crystal; space group; case; functional; result; experiment
eta-Ni3Ti; P63/mmc, hexagonal; -; GGA-PBE; unit-cell edge length a 5.107 Å; a = 5.093, c = 8.276 Å (η, D0_24)
AuK2NaO; P4/mmm, tetragonal; -; HSE06 hybrid DFT; "unit-cell edge length a 5.386 Å; lattice constant c 4.502 Å; crystal density 3.994 g/cm3; average nearest-neighbor distance 2.680 Å"; -
Mg2Cd3Se3Te2; R3m; -3% biaxial strain in the (10-10) plane; r2SCAN meta-GGA; "unit-cell edge length a 4.492 Å; lattice constant c 52.32 Å; crystal density 4.943 g/cm3; average nearest-neighbor distance 2.629 Å; smallest first-neighbour distance of magnesium 2.531 Å; distance from magnesium to the furthest atom in its first coordination sphere 2.729 Å"; -
AlAsGa6Sb6; R3m, rhombohedral; pressurized to 2 GPa; r2SCAN meta-GGA; "unit-cell edge length a 4.254 Å; lattice constant c 72.90 Å; crystal density 5.454 g/cm3; average nearest-neighbor distance 2.586 Å; avg. NN distance at the Sb site (4 neighbors) 2.618 Å"; -
AgAlCd2Se4; P1, triclinic; -; HSE06 hybrid DFT; "unit-cell edge length a 4.183 Å; unit-cell edge length b 7.438 Å; lattice constant c 8.009 Å; crystal density 5.197 g/cm3; average nearest-neighbor distance 2.501 Å"; -
MnP-type PtSi; -; Zr_Pt center, with 6.25% zirconium; r2SCAN meta-GGA; "unit-cell edge length a 5.627 Å; unit-cell edge length b 3.596 Å; lattice constant c 6.047 Å; average bond length at the dopant site (10 nearest neighbors) 2.767 Å; atomic volume change ΔΩ/Ω_0 1.426 %"; -
Cu2IrNiSc4; R-3m, rhombohedral; Fe_Ni center, 1 of 4 replaced; r2SCAN meta-GGA; "unit-cell edge length a 4.531 Å; lattice constant c 22.20 Å; average bond length at the dopant site (8 nearest neighbors) 2.745 Å; atomic volume change ΔΩ/Ω_0 -0.331 %"; -
Cr4Cu2CN; Pmm2; -; GGA-PBEsol; "unit-cell edge length a 2.711 Å; unit-cell edge length b 3.867 Å; lattice constant c 7.740 Å; crystal density 7.389 g/cm3; average nearest-neighbor distance 2.030 Å; smallest first-neighbour distance of carbon 1.872 Å"; -
MoN2; P63/mmc, hexagonal; uniaxial strain ε = +1.6% along [1-100]; r2SCAN meta-GGA; "unit-cell edge length a 2.947 Å; lattice constant c 7.708 Å; crystal density 7.175 g/cm3; average nearest-neighbor distance 1.618 Å; smallest first-neighbour distance of nitrogen 1.382 Å; distance from nitrogen to the furthest atom in its first coordination sphere 1.382 Å"; -
ZnMoO4; P2/c; -3% biaxial strain in the (100) plane; HSE06 hybrid DFT; "unit-cell edge length a 4.826 Å; unit-cell edge length b 5.613 Å; lattice constant c 4.707 Å; crystal density 5.869 g/cm3; average nearest-neighbor distance 1.831 Å; smallest first-neighbour distance of molybdenum 1.755 Å"; "ZnMoO4 (P2/c): a = 4.699, b = 5.749, c = 4.904 Å (powder X-ray diffraction, on the paper's own axes); unstrained ZnMoO4 (P-1): density = 4.34 g/cm³"
La2MnCoSi6; Amm2; -0.75% biaxial strain in the (001) plane; r2SCAN meta-GGA; "unit-cell edge length a 5.883 Å; unit-cell edge length b 5.867 Å; lattice constant c 9.801 Å; crystal density 5.500 g/cm3; average nearest-neighbor distance 2.426 Å; smallest first-neighbour distance of silicon 2.253 Å"; -
CuO4Sn3; P4mm, tetragonal; -1% biaxial strain parallel to (001); r2SCAN+rVV10; "unit-cell edge length a 3.760 Å; lattice constant c 18.15 Å; crystal density 6.262 g/cm3; average nearest-neighbor distance 2.100 Å; smallest first-neighbour distance of copper 1.915 Å; distance from copper to the furthest atom in its first coordination sphere 1.926 Å"; -
B20 FeGe; P213, cubic; -; HSE06+D3; unit-cell edge length a 4.721 Å; a = 4.689 Å (diffraction)
AlGeNd; I41md, tetragonal; -; vdW-DF3-opt2; "unit-cell edge length a 4.238 Å; lattice constant c 14.689 Å"; a = 4.236, c = 14.657 Å (LaPtSi-type tetragonal, 300 K, powder XRD)
FeHf3Rh2; P4/mmm, tetragonal; -; GGA-PBEsol; "unit-cell edge length a 3.189 Å; lattice constant c 9.606 Å; crystal density 13.55 g/cm3; average nearest-neighbor distance 2.742 Å; min. internuclear distance 2.713 Å"; -
BrClF4HfK2; Cm, monoclinic; pressurized to 6 GPa; r2SCAN meta-GGA; "unit-cell edge length a 11.54 Å; unit-cell edge length b 5.952 Å; lattice constant c 4.623 Å; crystal density 4.693 g/cm3; average nearest-neighbor distance 2.247 Å; smallest first-neighbour distance of potassium 2.615 Å"; -